Computed values

When fcc aluminum is calculated with LAK, the calculated E_gap is 0.00 eV. When it is measured, the band gap is 0 eV (a metal, no gap).
We ran r2SCAN on Pb2Sm2O7 (Fd-3m, no. 227) and found that its theoretical density is 8.73 g/cc and its formation energy with respect to competing phases is -89 meV/atom.
We ran r2SCAN+rVV10 on the Hf2N2Te (0001) surface (P-3m1, no. 164) and found that its work function φ is 5.04 eV.
When ordered Hf0.25Ti0.75O2 (Immm, no. 71) is calculated with rSCAN (remark: doubtful: it includes the strain energy of another functional's geometry), the ΔH_f is -3.41 eV per atom.
When Sr2NiH5 (I4mm) is calculated with r2SCAN, the theoretical density is 3.85 g/cc, the formation energy with respect to competing phases is 12 meV/atom and the cohesive energy E_c is 3.02 eV per atom.
We ran r2SCAN on YCdSn (I4/mmm, no. 139) and found that its ΔH_f is -0.60 eV per atom.
When Li3Sr3Ni4N4 (Immm, no. 71) is calculated with r2SCAN, the V/N is 16.7 Å3/atom.
We ran r2SCAN on Rb2TlIBr2 (P-3m1, no. 164) and found that its theoretical density is 4.99 g/cc, its formation energy with respect to competing phases is 42 meV/atom and its cohesive energy E_c is 2.78 eV per atom.
When K2TiTeO6 (R3, no. 146) is calculated with PBE, the calculated E_g^dir is 2.27 eV.
When 2H-silver aluminate is calculated with PBEsol, the theoretical density is 6.303 g/cc, the average nearest-neighbour interatomic distance is 1.964 Å, the cell length a is 2.883 Å, the c-axis length is 12.21 Å and the ⟨d_NN⟩ (Al site, 6-fold coordination) is 1.921 Å. When it is measured, a = 2.896, c = 12.219 Å (diffraction).
When K2LiLaBi2 (P-4m2, no. 115) is calculated with r2SCAN, the theoretical density is 4.59 g/cc, the formation energy with respect to competing phases is 33 meV/atom and the cohesive energy E_c is 2.74 eV per atom.
When LaICl2 (P21/m) is calculated with r2SCAN, of the electrons alone, at long wavelengths, the refractive index anisotropy (Δn) is 0.133 and the refractive index is 2.074.
We ran r2SCAN+rVV10 on TbOI (P4/nmm, no. 129) (remark: 4f moments left out) and found that its net spin moment is 0.00 μB/atom.
When Mo3Se2S4 (Cmcm, no. 63) is calculated with r2SCAN+rVV10, the V/N is 19.0 Å3/atom.
When beta-Si3N4 (P63/m) is calculated with PBE, the static ε_r is 8.2. In experiments on it, the static permittivity is 7.9 (β, ceramic, 298 K).
We ran HSE06 on rubidium tetrafluoroborate (RbBF4) (F-43m, no. 216) and found that its calculated E_g^dir is 9.40 eV.